For Pd, the first ionization potential is 8.34 eV.

The first ionization potential of Br is 11.81 eV.

The measured first ionization potential of Fe is 7.90 eV.

Bk has a first ionization potential of 6.20 eV.